First-principles data

With DFT-r2SCAN, we obtain for rhombohedral Na₆Pb₃P₄S₁₆ in R3m a constant-volume specific heat capacity at 298 K of 0.460 J g⁻¹ K⁻¹.
With DFT-r2SCAN, we obtain for HfZrC2 in P4/mmm (at 600 K) (remark: metallic, and in good metals electrons carry most of the heat; by r2SCAN, their part is 44 W/(m K) at 300 K; the lattice part leaves out scattering by electrons, so may be too high) a phonon thermal conductivity along the a axis of 20 W/m-K, a lattice thermal conductivity along [010] of 20 W/m-K and a κ_lat (c axis) of 15 W/m-K.
With DFT-r2SCAN, we obtain for Sc4NiCu2Al in R-3m an absolute value of the nuclear quadrupole coupling constant of copper of 1.63 MHz, a position of the highest-frequency peak in the copper NQR spectrum of 0.814 MHz, a main component Vzz of the EFG tensor at Al of -0.77 ×10²¹ V/m², an Al quadrupolar asymmetry parameter ηQ of 0.00, an absolute value of the nuclear quadrupole coupling constant of aluminum of 2.72 MHz and a position of the highest-frequency peak in the aluminum NQR spectrum of 0.815 MHz.
Calculations on orthorhombic BaSr₁₀Ca₂ in Fmmm with DFT-r2SCAN yield an average volume per atom of 58.1 Å3/atom.
Calculations on tetragonal USbS in P4/nmm with DFT-HSE06 yield a computed band gap of 0.00 eV.
Calculations on orthorhombic RbBaPS₄ in Pnma with r2SCAN+rVV10 yield an effective mass of electrons of 0.72 m0.
Calculations on Na2LiZnCl5 in Cmc21 with DFT-r2SCAN yield an effective mass of electrons of 0.47 m0.
Calculations on a Snᵢ center in orthorhombic La₂SnS₅ in Pbam with DFT-HSE06 (remark: further charges may be stable) yield a trap level Et − Ev (4+/2+) of 0.05 eV, a trap depth Ec − Et (4+/2+) of 0.54 eV, a trap level Et − Ev (2+/+) of 0.57 eV, a trap depth Ec − Et (2+/+) of 0.02 eV, a trap level Et − Ev (+/0) of 0.59 eV and a trap depth Ec − Et (+/0) of 0.00 eV.
Calculations on orthorhombic Pd₈Au₂Te in Immm with DFT-r2SCAN yield an interband imaginary permittivity ε″ at 3 eV of 11 and an interband imaginary permittivity ε″ at 5 eV of 4.8.
Calculations on Ca(OH)2 in P-3m1 with DFT-PBE yield a B0 of 28 GPa. As measured, it has a bulk modulus of 31.6 GPa (single crystal, Brillouin scattering).
Calculations on electrons in monoclinic Na₂P₂S₆ in P2₁/m with HSE06 with spin–orbit coupling yield a Seebeck coefficient α for a doping density of 1e+18/cm³ at 900 K of -751 uV/K, a Seebeck coefficient α for a doping density of 1e+19/cm³ at 900 K of -552 uV/K, a Seebeck coefficient α for a doping density of 1e+20/cm³ at 900 K of -354 uV/K and a Seebeck coefficient α for a doping density of 1e+21/cm³ at 900 K of -155 uV/K.
Calculations on monoclinic C₆H₁₆Cl₂N₂O₃ in P2₁ with r2SCAN+rVV10 yield a VB1–VB2 splitting of 0.00 eV.
With r2SCAN+rVV10, we obtain for the 121Sb Mössbauer spectrum of SrCd2Sb2 in P-3m1 a Sb isomer shift relative to InSb of 0.96 mm/s, an eQV_zz(Sb) of 0.95 mm/s, a main component Vzz of the EFG tensor at Sb of -2.16 ×10²¹ V/m² and a Sb quadrupolar asymmetry parameter ηQ of 0.00.
With r2SCAN+rVV10, we obtain for the monoclinic InTaO₄(010)/cubic C(100) interface a work of separation W_sep of 2.63 J m⁻², a closest atomic contact across the interface of 1.42 Å and a dipole potential step across the interface of -1.48 eV.
Calculations on hexagonal Li₂Ag in P6/mmm with r2SCAN+rVV10 yield a ρ of 4.24 g cm⁻³, a decomposition energy (negative if stable) of 10 meV per atom, a cohesive energy (E_coh) of 2.24 eV per atom and a DOS(EF) of 0.33 per eV per atom.
With DFT-PBEsol, we obtain for tetragonal Rb₂ZnGeSe₄ in I-42m (biaxially strained by -1% in the (100) plane) a lowest ω_opt(Γ) (< 0 if imaginary) of 51.53 cm-1, a mean clamped-ion dielectric constant of 5.784 and a mean long-wavelength refractive index of 2.405.